Q: What does r²SCAN+D3(BJ) give for Ge4S7Te in Pm (on the lattice of Hf4S7Te) (remark: without LO-TO splitting)?
A: The maximum zone-center phonon frequency (no LO-TO splitting) is 352 cm^-1.

Q: What does rVV10 give for C7H5N3S6 in P-1 (remark: without LO-TO splitting)?
A: The maximum zone-center phonon frequency (no LO-TO splitting) is 3114 cm^-1.

Q: What does r²SCAN+rVV10 give for TiTe2 in R-3m (remark: has imaginary modes; without LO-TO splitting)?
A: The maximum zone-center phonon frequency (no LO-TO splitting) is 265 cm^-1.

Task: estimate the PET-OMAD-S (machine-learned potential) result for ordered In0.5Ga0.5S in P21/m (remark: without LO-TO splitting).
Answer: maximum zone-center phonon frequency (no LO-TO splitting) 412 cm^-1

Q: What does r²SCAN+D3(BJ) give for BiAlO3 in R-3 (remark: without LO-TO splitting)?
A: The maximum zone-center phonon frequency (no LO-TO splitting) is 746 cm^-1.

Q: What does r²SCAN give for Er3CrS6 in Pnnm (remark: without LO-TO splitting)?
A: The maximum zone-center phonon frequency (no LO-TO splitting) is 404 cm^-1.

In the lab, ZnTe (zinc blende, F-43m) shows a highest zone-centre phonon of 177 cm⁻¹ (single crystal, 300 K, off-resonance Raman).
Task: estimate the Stillinger-Weber (force field) result for ZnTe in P42/mnm (remark: without LO-TO splitting).
Answer: maximum zone-center phonon frequency (no LO-TO splitting) 309 cm^-1

Task: estimate the r²SCAN+rVV10 result for TlTmTe2 in R-3m (remark: without LO-TO splitting).
Answer: maximum zone-center phonon frequency (no LO-TO splitting) 143 cm^-1

As measured, La2CuO4 (Cmce) has a highest zone-centre phonon of 684 cm⁻¹ (10 K, infrared reflectance with Kramers-Kronig analysis).
Task: estimate the PBEsol+U result for high-temperature tetragonal La2CuO4 (remark: without LO-TO splitting).
Answer: maximum zone-center phonon frequency (no LO-TO splitting) 703 cm^-1

Task: estimate the r²SCAN+U result for Sr4Cr3O9 in P1 (remark: without LO-TO splitting).
Answer: maximum zone-center phonon frequency (no LO-TO splitting) 687 cm^-1

Q: What does GFN1-xTB (tight binding) give for ZrSi3CGe3 in P3m1 (remark: without LO-TO splitting)?
A: The maximum zone-center phonon frequency (no LO-TO splitting) is 847 cm^-1.

Task: estimate the r²SCAN result for MgAs4 in P41212 (remark: without LO-TO splitting).
Answer: maximum zone-center phonon frequency (no LO-TO splitting) 288 cm^-1

Task: estimate the r²SCAN result for GaAl6Sb7 in I-4m2 (remark: without LO-TO splitting).
Answer: maximum zone-center phonon frequency (no LO-TO splitting) 342 cm^-1

Q: What does r²SCAN give for Ba2AsF7 in C2/c (remark: without LO-TO splitting)?
A: The maximum zone-center phonon frequency (no LO-TO splitting) is 570 cm^-1.

Task: estimate the r²SCAN result for Cd4Se2STe in Pm (remark: without LO-TO splitting).
Answer: maximum zone-center phonon frequency (no LO-TO splitting) 255 cm^-1

Q: What does PBEsol give for ordered Sc0.5In0.5N in R3m (remark: without LO-TO splitting)?
A: The maximum zone-center phonon frequency (no LO-TO splitting) is 587 cm^-1.

Task: estimate the r²SCAN result for hexagonal YH3 in P-3c1 (remark: has imaginary modes; without LO-TO splitting).
Answer: maximum zone-center phonon frequency (no LO-TO splitting) 1379 cm^-1

Q: What does r²SCAN give for In5N2P2As in R3m (+2.4% biaxial strain in the (0001) plane) (remark: without LO-TO splitting)?
A: The maximum zone-center phonon frequency (no LO-TO splitting) is 520 cm^-1.

Task: estimate the PBEsol result for BeZn3S4 in R3m (remark: without LO-TO splitting).
Answer: maximum zone-center phonon frequency (no LO-TO splitting) 592 cm^-1

When Sr(NH2)2 (I41/amd) is measured, the highest zone-centre phonon is 3269 cm⁻¹ (IR spectroscopy).
Q: What does r²SCAN give for Sr(NH2)2 in I41/amd (remark: has imaginary modes; without LO-TO splitting)?
A: The maximum zone-center phonon frequency (no LO-TO splitting) is 3466 cm^-1.

Task: estimate the PBEsol result for Hg4ZnSeTe4 in Cm (remark: without LO-TO splitting).
Answer: maximum zone-center phonon frequency (no LO-TO splitting) 201 cm^-1

Q: What does MACE-MPA-0 (machine-learned potential) give for PbZn3O4 in P-4m2 (remark: without LO-TO splitting)?
A: The maximum zone-center phonon frequency (no LO-TO splitting) is 456 cm^-1.

Q: What does r²SCAN give for Sn3W(PO4)6 in R3 (remark: without LO-TO splitting)?
A: The maximum zone-center phonon frequency (no LO-TO splitting) is 1280 cm^-1.

Q: What does PET-OMAD-S (machine-learned potential) give for CuSnBi in F-43m (remark: without LO-TO splitting)?
A: The maximum zone-center phonon frequency (no LO-TO splitting) is 108 cm^-1.